Simulation summary

With r2SCAN, we obtain for Sc6S5 [C2/m] a C44 of 66.9 GPa, a C55 of 70.2 GPa, a C66 of 49.5 GPa, a C15 of -22.2 GPa, a C25 of 20.0 GPa and a C35 of 0.0 GPa. With r2SCAN, we obtain for Rb3Tl3PtO8 [R-3m] an energy spacing of the two uppermost valence bands of 0.00 eV. Calculations on CuGaSe2(110) with a Na2HgO2(110) overlayer with r2SCAN+rVV10 yield an interfacial work of separation of 0.627 J/m², a minimum distance across the interface d_min of 1.87 Å and a dipole potential step across the interface of -2.09 eV. With r2SCAN+rVV10, we obtain for a-Ti0.51Al0.49O1.755 (remark: a learned potential made the glass) a specific heat capacity in the harmonic approximation at 500 K of 0.895 J/g·K and a specific heat capacity in the harmonic approximation at 600 K of 0.936 J/g·K. With r2SCAN, we obtain for CaHfPd2 [P4/mmm] a lightness in the CIE L*a*b* color space of 76, an a* coordinate in CIELAB color space of 8, a b* of 13 and a C* (CIELAB color) of 16. With r2SCAN, we obtain for Bi3O4Cl [I23] a bulk modulus B of 43 GPa. When ZnO (P63mc) is measured, the thermal conductivity is 54 W/(m K) (single crystal, along c, 300 K). When ZnO (wurtzite, P63mc) is measured, the thermal conductivity is 60 W/(m K) (in the basal plane). With r2SCAN, we obtain for ZnO [R3m] (300 K) a κph ∥ a of 39 W m-1 K-1, a phonon thermal conductivity along b of 39 W m-1 K-1 and a κL,c of 38 W m-1 K-1. Calculations on a P dopant on a Ge site (P_Ge) (site 3 of 3) in Ge5Si3 [P-4m2] (substitution level 1/20) with HSE06 (remark: doubtful: the k-mesh, or the interpolation on it, may be too coarse) yield a computed width of the largest electronic gap close to EF of 0.810 eV. Calculations on MnFe3Co3Pt [Pm] (superlattice, 2/2 stacking) with PBEsol yield a net spin moment of 2.04 Bohr magnetons per atom. Calculations on Ta8N [P42/mnm] with r2SCAN yield a lightness in the CIE L*a*b* color space of 77, an a* coordinate in CIELAB color space of 0.00, a b* of 4 and a C* (CIELAB color) of 4. Calculations on a Ge dopant on a Sb site (Ge_Sb) in Sr5Al2Sb6 [Pnma] (8d site (0.17, 0.56, 0.17)) with r2SCAN+rVV10 with HSE06 band edges (remark: further charges may be stable) yield a (0/1−) level relative to the valence band maximum of 0.22 eV and a (0/1−) level's depth below the conduction band minimum of 1.07 eV. Calculations on a FeCo(110) contact to Li2S(110) with r2SCAN+rVV10 with HSE06 band edges (remark: this method failed a lab check: a barrier's change between two metals on one substrate) yield an n-type SBH of 1.14 eV and a p-type SBH of 3.18 eV. Calculations on CaTe2O5 [P21/c] with r2SCAN yield a Ca RMS displacement per axis at 0 K of 0.051 Å, a Te RMS displacement per axis at 0 K of 0.037 Å and an O RMS displacement per axis at 0 K of 0.064 Å. Calculations on Pb2SnS3 [Immm] (+1% (010) biaxial strain) with BLYP yield an average volume per atom of 28.7 A^3/atom. Calculations on PbLa2S4 [I-42d] (carriers: electrons, per-atom: 0.1) with r2SCAN yield a Tc at 0.1 e/atom electron doping (r2SCAN) of 5.8 K, an anisotropic Tc at a doping of 0.1 electrons per atom (r2SCAN) of 5.4 K, a λ (r2SCAN, electron doping of 0.1 e/atom) of 0.89 and a logarithmic moment ω_log of the r2SCAN Eliashberg spectral function at a doping level of 0.1 e⁻/atom of 9.1 meV. With MACE-MPA-0 (machine-learned potential), we obtain for CdHgZn2Se4 [P-42m] (+3% shear strain between [110] and [001]) (remark: without LO-TO splitting) a highest optical phonon frequency at Γ of 185 1/cm. Calculations on C6H5NO3 [P21/m] (at 1 GPa) with HSE06+D3(BJ) yield an effective mass of electrons of 1.90 m0. With r2SCAN, we obtain for NbCuTe2 (010) [P21/m] (7.5 Å thick) a surface EA of 4.21 eV. With r2SCAN, we obtain for Ba5Ge3 (113) [P4/ncc] (remark: perhaps lowered by a distortion) a surface energy of 0.52 J/m². Calculations on a sheet of Sr2TeBr2 [R-3m] (2 layers) with r2SCAN+D3(BJ) yield an energy of cleavage of 0.17 J/m². Experimentally, Hf2SSe3 (alloy, P-3m1) has a band gap of 1.35 eV (300 K, optical absorption edge). Calculations on Hf2SSe3 [P-1] with HSE06 yield a computed energy gap of 1.18 eV. With r2SCAN+rVV10, we obtain for PuCl5F [Imm2] a bandgap calculated with spin–orbit coupling (SOC) of 0.00 eV. With r2SCAN+rVV10, we obtain for ThTe2Br2 [C2/m] a volumetric mass density of 6.09 g/cm^3, an E_compound − E_competing phases of 14 meV atom⁻¹ and a cohesive energy of 4.30 eV per atom. Calculations on La3CSe2 [C2/c] with r2SCAN+rVV10 yield a La 5d projected DOS at the Fermi level (states/eV per La atom) of 0.51, a La 4f projected DOS at the Fermi level (states/eV per La atom) of 0.076, a C 2p projected DOS at the Fermi level (states/eV per C atom) of 0.13 and a Se 4p projected DOS at the Fermi level (states/eV per Se atom) of 0.050.